InP5 (Pmc21, no. 26); r2SCAN+SOC (remark: The undoped crystal's own electrons and holes change the coefficient by 10 μV/K or more up to 10¹⁸ per cm³ at 600 K and up to 10¹⁹ at 900 K, and the second set's often at heavier doping and lower temperature too. Those values hang on the gap, and on giving electrons and holes the same relaxation time. r2SCAN usually makes a gap too narrow. HSE06 gives these bands a gap of 0.90 eV); intrinsic electrical conductivity in the a direction divided by the relaxation time at room temperature 9.3e-06 ×10¹⁸ per Ω m s; intrinsic electrical conductivity in the a direction divided by the relaxation time at 600 K 0.011 ×10¹⁸ per Ω m s; intrinsic electrical conductivity in the a direction divided by the relaxation time at 900 K 0.14 ×10¹⁸ per Ω m s; undoped electrical conductivity over relaxation time along the b axis at room temperature 1.2e-05 ×10¹⁸ per Ω m s; undoped electrical conductivity over relaxation time along the b axis at 600 K 0.016 ×10¹⁸ per Ω m s; undoped electrical conductivity over relaxation time along the b axis at 900 K 0.22 ×10¹⁸ per Ω m s
L12 MnNi3 (Pm-3m), -1.6% biaxial strain in the (001) plane; TM; average volume per atom 10.8 Å^3/atom [measured: unstrained MnNi3 (Pm-3m): volume = 11.60 Å³/atom (diffraction)]
face-centered cubic Au(111)/fcc Co(111); r2SCAN+rVV10; ideal work of separation (W_sep) 3.01 J/m^2; shortest interfacial contact distance 2.53 Å; Φ(Au) − Φ(Co) 0.09 eV
Si3Ni2 (I4/mmm); PBEsol+DMFT; highest long-lived on-site d-electron moment in the paramagnetic (PM) phase 0.037 Bohr magnetons; largest instantaneous d-shell magnetic moment 0.954 Bohr magnetons; effective mass enhancement 1.112
HfSiO4 (I41/amd, no. 141), O-site N adjacent to Si-site P; HSE06 (remark: N_O–P_Si(-4) has rearranged away from the named sites; some electrons of N_O–P_Si(-4) may be the host's own); (2-/4-) CTL above the VBM 6.88 eV; (2-/4-) CTL below the CBM 0.36 eV
Ca2TiPt3Si4 (P-4m2); r²SCAN; density of states at the Fermi level 0.39 per eV per atom
SrCaY2Se4 (P2/m, no. 10); r2SCAN+rVV10; strontium electric field gradient (V_zz) -0.77 ×10²¹ V/m²; EFG asymmetry (Sr) 0.50; absolute value of the nuclear quadrupole coupling constant of strontium 5.71 MHz; highest ν_NQR(Sr) 0.932 MHz; calcium electric field gradient (V_zz) -0.26 ×10²¹ V/m²; EFG asymmetry (Ca) 0.73
Rb2Li2CeO4 (C2/m, no. 12); r²SCAN; formation energy -2.38 eV per atom
rhombohedral Fe2(SO4)3(0001) surface, Fe-terminated, with 3 O beneath, from the bulk band edges; r2SCAN+U; E_vac − E_CBM 5.69 eV
Pt3In2Sb (Cmcm, no. 63); r²SCAN; occupation n_5s per Sb atom 1.6; DOS-weighted average of E − E_F over occupied Sb 5s states -9.98 eV; occupation n_5p per Sb atom 3.1; DOS-weighted average of E − E_F over occupied Sb 5p states -4.28 eV
Mn2WSe4 (P1, no. 1); r²SCAN; bulk modulus divided by modulus of rigidity 1.61; longitudinal elastic wave velocity (v_l) 3.08 km/s; transverse sound velocity 1.79 km/s; mean acoustic wave velocity 1.99 km/s; Debye temperature T_D 212 K; minimum lattice thermal conductivity 0.47 W/(m K)
C6H4Cu2N4S2 (P21/c, no. 14), p-type conduction; r2SCAN+SOC (remark: The undoped crystal's own electrons and holes change the coefficient by 10 μV/K or more up to 10¹⁹ per cm³ at 900 K, and the second set's often at heavier doping and lower temperature too. Those values hang on the gap, and on giving electrons and holes the same relaxation time. r2SCAN usually makes a gap too narrow. HSE06 gives these bands a gap of 2.05 eV); thermoelectric power at 600 K and a carrier density of 1e+18 cm⁻³ 738 μV/K; thermoelectric power at 600 K and a carrier density of 1e+19 cm⁻³ 541 μV/K; thermoelectric power at 600 K and a carrier density of 1e+20 cm⁻³ 344 μV/K; thermoelectric power at 600 K and a carrier density of 1e+21 cm⁻³ 160 μV/K
Ba4Ge3S9Cl2 (P63, no. 173); PBE+D3; formation energy -1.48 eV per atom
BiInF6 (R-3, no. 148); r2SCAN shifted to the HSE06 gap+SOC; long-wavelength index of refraction 1.60; high-frequency dielectric constant ε_∞ 2.55; optical constant n at 589 nm 1.62; birefringence in the long-wavelength limit 0.014; birefringence at 589 nm 0.015; reciprocal dispersive power 34
Zr4GaPN2 (P-6m2, no. 187); r²SCAN; mean imaginary dielectric constant ε₂ due to interband transitions at wavelengths of 800 to 2500 nm 36
Ta2NbMo3 (I4/mmm, no. 139), (001) biaxial strain, ε_∥ = -2.25%, ε_⊥ = 0; r²SCAN; mean distance to the closest neighbouring atom 2.744 Å; minimum first-shell distance around Nb 2.744 Å; longest Nb–X distance (X = first-shell neighbor) 2.747 Å